When the (11-20) face of trigonal NbWSi<sub>2</sub>C<sub>4</sub> in #156 (4.7 Å thick film) is calculated with DFT-PBEsol, the surface energy σ is 2.2 J/m².

When Sc3Pd3Al2 in P63/mcm is calculated with DFT-r2SCAN, the DOS at the Fermi level is 0.65 per eV per atom.

When monoclinic Ca<sub>2</sub>ZnN<sub>2</sub> in #12 is calculated with PET-OMat-S (machine-learned potential), the atomic volume is 17 Å3/atom. When Ca2ZnN2 (I4/mmm) is measured, the volume is 16.26 Å³/atom (diffraction).

We ran PBEsol + spin-orbit coupling on ScZrBi in P4/nmm and found that its critical temperature for superconductivity with Coulomb parameter μ* = 0.10 is 1.1 K and its critical temperature for superconductivity with Coulomb parameter μ* = 0.16 is 0.25 K.

We ran r²SCAN+rVV10 with HSE06 band edges on the InGa<sub>3</sub>N<sub>4</sub>(010) [wurtzite (11-20)]/ZnGeP<sub>2</sub>(100) heterojunction and found that its E<sub>v</sub>(InGa<sub>3</sub>N<sub>4</sub>) - E<sub>v</sub>(ZnGeP<sub>2</sub>) is -1.00 eV and its E<sub>c</sub>(InGa<sub>3</sub>N<sub>4</sub>) - E<sub>c</sub>(ZnGeP<sub>2</sub>) is -0.68 eV.

When alpha-CrPO<sub>4</sub> is calculated with r²SCAN+U, the modulus of elasticity in shear is 77.6 GPa, the modulus of elasticity in tension is 192 GPa, the Poisson's ratio ν is 0.24, the D<sub>calc</sub> is 3.43 g/cc, the K is 120 GPa and the universal anisotropic index is 0.40.

We ran r²SCAN+rVV10 on cubic MnCr<sub>2</sub>Te<sub>4</sub> in #227 and found that its relative change in magnetic moment per unit volumetric strain, (dM/M)/(dV/V) is 0.36 and its K is 58.2 GPa.

We ran r²SCAN+rVV10 on CrGeS3 in P21/m and found that its energy above the convex hull is 46 meV/atom, its cohesive energy per atom is 4.07 eV atom⁻¹ and its D<sub>calc</sub> is 3.91 g/cc.

When cubic ScTiCo<sub>2</sub> in #225 is calculated with DFT-r2SCAN, the formation enthalpy is -0.3 eV atom⁻¹.

When Ag2CrCl6 in P-1 is calculated with r²SCAN+U+rVV10, the net magnetization is 0.0 μB/atom.

We ran r²SCAN+rVV10 on Cs2KInSb2 in Ibam and found that its magnitude of C<sub>Q</sub>(K) is 3.29 MHz, its highest K NQR frequency is 1.81 MHz, its V<sub>zz</sub>(In) is -0.60 ×10²¹ V/m², its EFG asymmetry parameter η at the In site is 0.77, its magnitude of C<sub>Q</sub>(In) is 11.1 MHz and its highest In NQR frequency is 1.76 MHz.

When triclinic C<sub>3</sub>H<sub>12</sub>B<sub>5</sub>NO<sub>10</sub> in #2 is calculated with r²SCAN+rVV10, the energy above the convex hull is 64 meV/atom, the cohesive energy per atom is 5.10 eV atom⁻¹ and the D<sub>calc</sub> is 1.73 g/cc.